With r2SCAN, we obtain for orthorhombic INdO9V2 in Pbcm a density of states effective mass for electrons of 12 m_e, an effective density of states for electrons at T = 300 K of 1.1e+21 cm^-3, an energy offset of the second conduction band from the first of 0.00 eV, an effective hole mass of 5.5 m_e, a hole density-of-states effective mass of 5.9 m_e and a hole effective density of states (Nv) at 300 K of 3.6e+20 cm^-3. Calculations on trigonal Al3Ge3Ni in P-3m1 with PBEsol yield a ΔE_f of -0.2 eV per atom. With r2SCAN+rVV10, we obtain for monoclinic Ba5Bi2P in C2/c a bulk modulus of 25 GPa. Calculations on positive charge carriers (holes) in trigonal Ba3Bi2O9Sr in P-3m1 with r2SCAN + SOC (remark: The undoped crystal's own electrons and holes change the coefficient by 10 μV/K or more up to 10¹⁸ per cm³ at 600 K and up to 10²⁰ at 900 K, and the second set's often at heavier doping and lower temperature too. Those values, of which some even have their sign reversed, hang on the gap, and on giving electrons and holes the same relaxation time. r2SCAN usually makes a gap too narrow) yield a Seebeck coefficient at 600 K and a carrier concentration of 1e+18 cm⁻³ of 418 μV/K, a Seebeck coefficient at 600 K and a carrier concentration of 1e+19 cm⁻³ of 612 μV/K, a Seebeck coefficient at 600 K and a carrier concentration of 1e+20 cm⁻³ of 420 μV/K and a Seebeck coefficient at 600 K and a carrier concentration of 1e+21 cm⁻³ of 223 μV/K. With AM05, we obtain for InAl3Sb4 in Cm a calculated minimum vertical band gap of 0.946 eV. Calculations on rhombohedral HfRh2Sb2Zr in R3m with r2SCAN shifted to the HSE06 gap yield a static refractive index n(0) of 3.74, an ε_inf of 14.0, a real part of the complex refractive index at 589 nm of 4.46, a zero-frequency electronic birefringence Δn(0) of 0.000, an optical birefringence at 589 nm of 0.002 and an E_onset (direct absorption, α = 1/μm) of 2.43 eV. Calculations on orthorhombic Cl8Li5Ni in Cmmm with r2SCAN+U shifted to the HSE06 gap yield a calculated absorption onset energy minus bandgap of 0.38 eV, an E_onset (direct absorption, α = 10/μm) of 1.82 eV, an α at 589 nm (direct transitions only) of 18 per μm and a η_max of an ideal 0.5 μm thick solar cell (direct transitions only) of 25.7 %. Calculations on tetragonal MgSb4Sn2Zn in I-4 with r2SCAN+rVV10 yield a calculated E_g (direct) of 0.43 eV. Calculations on mobile electrons in triclinic Bi2O5S in P1 with HSE06 + SOC yield a Seebeck coefficient at 300 K and a carrier concentration of 1e+18 cm⁻³ of -465 μV/K, a Seebeck coefficient at 300 K and a carrier concentration of 1e+19 cm⁻³ of -270 μV/K, a Seebeck coefficient at 300 K and a carrier concentration of 1e+20 cm⁻³ of -108 μV/K and a Seebeck coefficient at 300 K and a carrier concentration of 1e+21 cm⁻³ of -34 μV/K. With optB88-vdW, we obtain for Ir5Ga3 in Cmmm a density of states within about 0.2 eV of the Fermi energy of 0.718 states/eV per atom. With HSE06, we obtain for CdMoF6 in R-3 a largest magnitude of the magnetisation integrated over one Mo-centred atomic sphere of 1.12 Bohr magnetons. With r2SCAN, we obtain for tetragonal Ga4In3MgSr2 in P-4m2 a L* value of 81, a CIELAB red-green coordinate a* of 1, a b* (CIELAB color) of 0.00 and a CIELAB chroma of 1. With r2SCAN+rVV10, we obtain for monoclinic AsLa4SSb2 in P2/m a spectral reflectance R(λ) at 450 nm of 34 %, a spectral reflectance R(λ) at 550 nm of 31 %, a spectral reflectance R(λ) at 633 nm of 32 % and a spectral reflectance R(λ) at 650 nm of 33 %. Calculations on 2H-tantalum(IV) sulfide in P6_3/mmc (uniaxial [1-100] strain of +2.4%) with vdW-DF3-opt2 yield a mean atomic volume of 19 Å3/atom. When unstrained TaS2 (P63/mmc) is measured, the volume is 19.18 Å³/atom (diffraction). Calculations on cubic Bi2NOSr6 in Fm-3m with r2SCAN+rVV10 yield an elastic shear modulus of 32.5 GPa, a Young's modulus of 79.1 GPa, a Poisson's coefficient ν of 0.22, a mass per unit volume of 5.86 g/cm^3, a bulk modulus (K) of 46.6 GPa and an A_U of 0.05. With r2SCAN, we obtain for trigonal AgCdLaSb2 in P3m1 a mean atomic volume of 29 Å3/atom.